Simulation summary

At the r2SCAN level, monoclinic Ga3RuSc3 (C2/m, No. 12) shows a mean Sc Bader volume of 12.2 Å3, a mean Ru Bader volume of 23.9 Å3 and a mean Ga Bader volume of 23.4 Å3.

According to r2SCAN, orthorhombic Ca2O3Rh (Immm, No. 71) has a magnetization M of 0.17 μB/atom.

According to PBE0, tetragonal GaO6PSr2 (I4/m, No. 87) (lattice fixed to that of Sr2GaSbO6) has a calculated direct band gap of 2.469 eV.

At the r2SCAN level, monoclinic AsB3O6 (C2/c, No. 15) shows an energy above the convex hull of 92 meV atom⁻¹, an energy of cohesion of 5.98 eV/atom and a calculated density of 3.30 g/cm³.

At the r2SCAN level, tetragonal ordered Hf0.5Ti0.5Ga (P4/mmm, No. 123) shows a reflectance at 450 nm of 46 %, a reflectance at 550 nm of 46 %, a reflectance at 633 nm of 50 % and a reflectance at 650 nm of 50 %.

At the HSE06 level, a nickel atom occupying an aluminum lattice site (Ni(Al)) (4-fold site) in orthorhombic Al3Pt4SiSr2 (C222, No. 21) (1-in-9 replacement) shows an electronic DOS in a window of about ±0.4 eV centered on the Fermi energy of 0.350 states/eV per atom.

Experiment gives Sb2Te3 (phase not stated) a band gap of 0.3 eV (approximate value, p-type). According to HSE06+D3, trigonal Sb2Te3 (antimony tritelluride) (P-3m1, No. 164) (+1% axial strain in the [1-100] direction) has a calculated band gap of 0.58 eV.

At the r2SCAN+U level, iseite (Mn2Mo3O8) shows a K/G of 2.73, a longitudinal elastic wave velocity (v_l) of 6.66 km/s, a transverse speed of sound of 3.31 km/s, an average sound velocity of 3.71 km/s, a Debye temperature θ_D of 489 K and a κ_ph,min of 1.4 W/(m K).

According to LDA, tetragonal Cs2LiNaTe2 (P-4m2, No. 115) has a calculated band gap of 2.20 eV.

At the r2SCAN+rVV10 level, C6H20CuN10 (P-1) shows a Cu magnetic moment of 0.62 μB.

At the r2SCAN level, the (111) surface of ZrCuGa2 (P4/mmm) (ending in ZrCuGa2 over ZrCuGa2) shows a specific surface energy of 1.68 J/m^2.

At the r2SCAN level, YPtGe (Imm2) shows a density of states at the Fermi energy including spin-orbit interaction of 0.31 per eV per atom.

According to r2SCAN+U, trigonal CaMnO8S2 (P-3m1, No. 164) has an enthalpy of formation of -2.12 eV/atom.

According to r2SCAN+D3(BJ), BaCu2Bi4 (Cmmm) has a volume of 27.9 Å³ per atom.

At the HSE06 level, boron in an interstitial position (B(i)) in amorphous O66.67Zr33.33 (average over sites) (remark: this method failed its lab check; a learned potential made the glass) shows a (3+/+) charge transition level above the VBM of 4.21 eV and a (3+/+) charge transition level below the CBM of 1.00 eV.

At the r2SCAN level, SrAu6Sn2 (P4/mmm) shows a DOS at the Fermi level of 0.27 per eV per atom.

According to r2SCAN, amorphous Co71P18Y11 (remark: a learned potential made the glass) has a mass density (ρ) of 7.34 g/cm³.

According to r2SCAN+rVV10, monoclinic Ir2NbTe6 (C2/m, No. 12) has a L* value of 72, a CIELAB a* of 1, a b* value of -1 and a CIELAB chroma C* of 2.

According to r2SCAN+rVV10, BaNb4O6 (100) [P4/mmm]/Ti5Te4 (110) [I4/m] has an ideal work of separation (W_sep) of 1.27 J/m^2, a d_min (film–substrate) of 2.17 Å and a ΔΦ (BaNb4O6 relative to Ti5Te4) of -0.57 eV.

At the r2SCAN level, HoCuW2O8 (P2/c) shows a density of states effective mass for electrons of 4.3 m₀, an effective density of states for electrons at T = 300 K of 2.3e+20 cm^-3, an energy offset of the second conduction band from the first of 0.00 eV, a hole effective mass m_p* of 3.1 m₀, a m*_DOS,h of 3.3 m₀ and an effective density of states in the valence band at 300 K of 1.5e+20 cm^-3.

According to r2SCAN, monoclinic Cr2MnNa3S6 (C2/m, No. 12) has a 3d orbital population per Mn atom (occupied states) of 5.2, a band center ε_3d − E_VBM of occupied Mn states of -3.59 eV, a 3d orbital population per Cr atom (occupied states) of 4.6, a band center ε_3d − E_VBM of occupied Cr states of -2.61 eV, a 3p orbital population per S atom (occupied states) of 4.9 and a band center ε_3p − E_VBM of occupied S states of -3.23 eV.

At the MACE-MPA-0 (machine-learned potential) level, tetragonal Al3Mn2Ni (P4/mmm, No. 123) shows an arithmetic mean of the Voigt and Reuss shear moduli of 74.72 GPa, an E_Hill of 189.8 GPa, a c11 of 239.8 GPa, a c12 of 77.61 GPa, a c13 of 115.4 GPa and a c33 of 156.3 GPa.

According to r2SCAN, trigonal Co2Ge2YZn (P-3m1, No. 164) has a magnetization M of 0.00 μB/atom.

According to r2SCAN+rVV10, monoclinic As3GeLa6S2 (C2/m, No. 12) has an imaginary part of the interband dielectric function at 0.5 eV of 8.6, an imaginary part of the interband dielectric function at 0.75 eV of 6.6, an imaginary part of the interband dielectric function at 1 eV of 8.6, an imaginary part of the interband dielectric function at 1.25 eV of 7.9, an imaginary part of the interband dielectric function at 1.5 eV of 6.3 and an imaginary part of the interband dielectric function at 2 eV of 5.7.

At the PET-MAD-S 1.6 (machine-learned potential) level, orthorhombic AlCr5GaMo (Pmm2, No. 25) ((001)-plane biaxial strain: +2.4%) shows a volume of 12.9 Å³ per atom.

According to r2SCAN+rVV10, monoclinic Ag2KPSSe3 (Cm, No. 8) has an energy above the convex hull of 6 meV atom⁻¹, an energy of cohesion of 3.24 eV/atom and a calculated density of 4.69 g/cm³.

At the r2SCAN+rVV10 level, HgBiSb (Cm) shows a volume of 30.2 Å³ per atom.

According to LDA, tetragonal As2Ga4PSb (P-4m2, No. 115) has a lowest optical-branch frequency at the BZ center (negative for an imaginary mode) of 48.54 cm⁻¹.

According to r2SCAN, rhombohedral CdGaPS (R3m, No. 160) has an energy above the convex hull of 39 meV atom⁻¹, an energy of cohesion of 3.19 eV/atom and a calculated density of 4.52 g/cm³.

As measured, Sb (R-3m) has a volume of 29.99 Å³/atom (78 K, diffraction). According to OFR2, rhombohedral elemental antimony has a volume of 30.1 Å³ per atom.

According to r2SCAN+rVV10, rhombohedral Ba2S6TaY (R-3m, No. 166) has an in-plane (ab) hole effective mass of 0.66 m₀ and a hole effective mass along the c axis of 3.6 m₀.

At the HSE06 level, MnRh2Al3 (P4/mmm) shows an enthalpy of formation of -0.92 eV/atom.